Calculated properties

Crystal	Symmetry	System	experiment	Theory	Remark	ω_max(Γ) [cm^-1]
ordered ZnGePSb₀.₅As₀.₅	No. 1	+1.6% biaxial strain in the (001) plane	-	MACE-MPA-0+D3(BJ) (machine-learned potential)	without LO-TO splitting	347
V(SeO₃)₂	No. 14	-	-	r²SCAN+U	without LO-TO splitting	853
ordered Cd₀.₆Zn₀.₄Se₀.₄Te₀.₆	No. 160	-	-	Stillinger-Weber (force field)	without LO-TO splitting	293
Ta2Co	I4/mcm	-	-	EAM (force field)	without LO-TO splitting	304
ordered Mg₀.₂₅Zn₀.₇₅S₀.₇₅Te₀.₂₅	No. 156	-	-	DFT (r2SCAN)	without LO-TO splitting	397
La₆AsP₃Se₂	No. 5	+2.4% biaxial strain in the (100) plane, other dimensions held	-	PET-OMat-S (machine-learned potential)	without LO-TO splitting	234
CaSnI₄	No. 12	-	-	r²SCAN+rVV10	without LO-TO splitting	195
K₃MoO₃F₃	No. 146	-	-	MACE-MPA-0 (machine-learned potential)	without LO-TO splitting	847
HgPb₃S₂Se₂	No. 25	-	-	DFT (PBEsol)	without LO-TO splitting	196
KHTeOF4	P21	-	-	DFT (r2SCAN)	without LO-TO splitting	3452
BaPdBiO₆	No. 149	-	-	hybrid DFT (HSE06)	doubtful: the run may have ended in a false, metastable or unconverged electronic or spin state; without LO-TO splitting	646
GeSiC	No. 44	+3% uniaxial strain along [100]	-	DFT (r2SCAN)	without LO-TO splitting	667
Ag(C₂H₆N₂S)(CN)	No. 2	-	-	r²SCAN+rVV10	without LO-TO splitting	3469
VCr2	Fd-3m	-	-	hybrid DFT (HSE06)	without LO-TO splitting	476
SrAlSi	P-6m2	-	-	DFT (r2SCAN)	without LO-TO splitting	434
TaSb₃O₈	No. 7	-	-	DFT (r2SCAN)	without LO-TO splitting	880
Cu₂O	No. 224	+2.25% uniaxial strain along [111]	unstrained Cu2O (cuprite, Pn-3m): highest zone-centre phonon 605 cm⁻¹ (single crystal, infrared reflectance with Kramers-Kronig transformation)	DFT (r2SCAN)	without LO-TO splitting	651
In₂Al₅As₄Bi₃	No. 160	-	-	DFT (PBEsol)	without LO-TO splitting	353
SnHg₅SeTe₅	No. 6	-	-	PET-OMat-S (machine-learned potential)	without LO-TO splitting	168
Hf₂AuCu	No. 123	-	-	DFT (PBEsol)	without LO-TO splitting	147
PtPdNi₄	No. 216	on the lattice of MnPdNi4	-	hybrid DFT (HSE06)	doubtful: the run may have ended in a false, metastable or unconverged electronic or spin state; without LO-TO splitting	479
Sr₂CeO₄	No. 55	-	-	DFT (r2SCAN)	without LO-TO splitting	565
La₂MgZnS₅	No. 36	-	-	DFT (r2SCAN)	without LO-TO splitting	346
Hg3STe2	P63mc	-	-	Stillinger-Weber (force field)	without LO-TO splitting	320
Tl₃TeBr	No. 12	-	-	rVV10	without LO-TO splitting	104
Ba₃(BO₃)As	No. 194	-	-	DFT (r2SCAN)	without LO-TO splitting	1198
Na₂SiS₃	No. 12	-	-	SG4	without LO-TO splitting	581
SrNi₂TeO₆	No. 146	-	-	r²SCAN+U	without LO-TO splitting	698
BaZn4Si3	P4/mmm	-	-	PET-OMat-S (machine-learned potential)	without LO-TO splitting	334
HgGeH₆	No. 225	-	-	SevenNet-l3i5 (machine-learned potential)	without LO-TO splitting	1358
MgNi2-type ScFe₂	-	-	-	DFT (r2SCAN)	without LO-TO splitting	309
SrLaPt₂Zn₂	No. 164	-	-	PET-OMat-S (machine-learned potential)	without LO-TO splitting	179